DFT results

Formula; Space group; lab value; Method; Calculated band gap [eV]
RbNiRhBr6; P312, no. 149; -; hybrid DFT (HSE06); 3.0
NaCl-type SrO; -; band gap 5.7 eV; r²SCANh; 4.6